hybrid DFT (HSE06) run on Cd₂PdF₈ in C2/m finished: theoretical band gap E_g = 4.07 eV
hybrid DFT (HSE06) run on LiMgVO4 in Cmcm finished: theoretical band gap E_g = 5.06 eV [experiment: band gap = 3.43 eV (powder, UV-Vis diffuse reflectance)]
r2SCAN+rVV10 run on Ag (111)/ilmenite-type ZnTiO₃ (101̄4) interface finished: equilibrium interface separation d_eq = 1.78 Å
HSE06+SOC run on NaZnSiO₃(OH) in P2₁2₁2₁, electron carriers finished: max. power factor/τ (T = 600 K) = 7.8 ×10¹⁰ W/(m K² s), max. power factor/τ (T = 900 K) = 14 ×10¹⁰ W/(m K² s)
DFT (r2SCAN) run on Li₅Zn₂Al₂ in P3̄m1 finished: ρλ product along the least favorable axis = 16.5 ×10⁻¹⁶ Ω m²
DFT (r2SCAN) run on LaFeSi₂ in Cmcm finished: phonon free energy F_ph(50 K) = 39 meV atom⁻¹, phonon free energy F_ph(100 K) = 37 meV atom⁻¹, phonon free energy F_ph(200 K) = 22 meV atom⁻¹, phonon free energy F_ph(298 K) = -3 meV atom⁻¹, phonon free energy F_ph(600 K) = -120 meV atom⁻¹, phonon free energy F_ph(1000 K) = -334 meV atom⁻¹
r2SCAN+U run on Na4Y3MoO8 in R-3m finished: energy above the ground-state hull = 26 meV atom⁻¹, volumetric mass density = 4.57 g/cm³
DFT (r2SCAN) run on Y₂Pd₃PtAl₂ in P3m1 finished: incompressibility = 117 GPa
DFT (r2SCAN) run on Li₅UO₆ in C2/m finished: local magnetic moment on U = 0.05 μB
DFT (r2SCAN) run on Ti₄Rh₇Si₆ in Im3̄m finished: real permittivity ε′ at 633 nm = 11, optical dielectric constant (imaginary part, 633 nm) = 25
r2SCAN+DMFT at 600 K with a fixed double counting run on V₃GeC₂ in P6₃/mmc, double counting: fixed, bands: r2scan, kelvin: 600 finished: share of the density of states projected onto magnetic ions at the poorer gap edge in dynamical mean-field theory (0 if there is no gap or a wide band sets it) = 0.00 %
DFT (r2SCAN) run on barium titanate in C222₁ finished: energy above the ground-state hull = 6 meV atom⁻¹, atomization energy per atom = 6.45 eV/atom, volumetric mass density = 5.81 g/cm³ [experiment: BaTiO3 (tetragonal, P4mm): density = 6.02 g/cm³ (calculated from crystal structure)]
DFT (r2SCAN) run on TiTaNi₁₄ in P4/mmm finished: electric field gradient V_zz at Ti = 0.36 ×10²¹ V/m², η of the EFG at Ti = 0.95, absolute value of the nuclear quadrupole coupling constant of titanium = 2.12 MHz, highest-frequency Ti NQR line = 0.411 MHz, electric field gradient V_zz at Ta = 1.21 ×10²¹ V/m², η of the EFG at Ta = 0.39
r2SCAN+rVV10 run on Sr₃Sc₂ZrAs₆ in C2/m finished: average interband ε₂ between 800 and 2500 nm = 13
DFT-PBEsol run on Rh₃P₂ in C222 (remark: doubtful: it relaxed to a cell whose proportions differ from the given one's by over 8%) finished: average DOS within approximately ±0.4 eV of the Fermi level = 0.550 states/eV per atom
PBEsol+DMFT at 600 K run on La₃Cr₂N₆ in I4/mmm, double counting: following, bands: pbesol, kelvin: 600 finished: share of the density of states projected onto magnetic ions at the poorer gap edge in dynamical mean-field theory (0 if there is no gap or a wide band sets it) = 0.00 %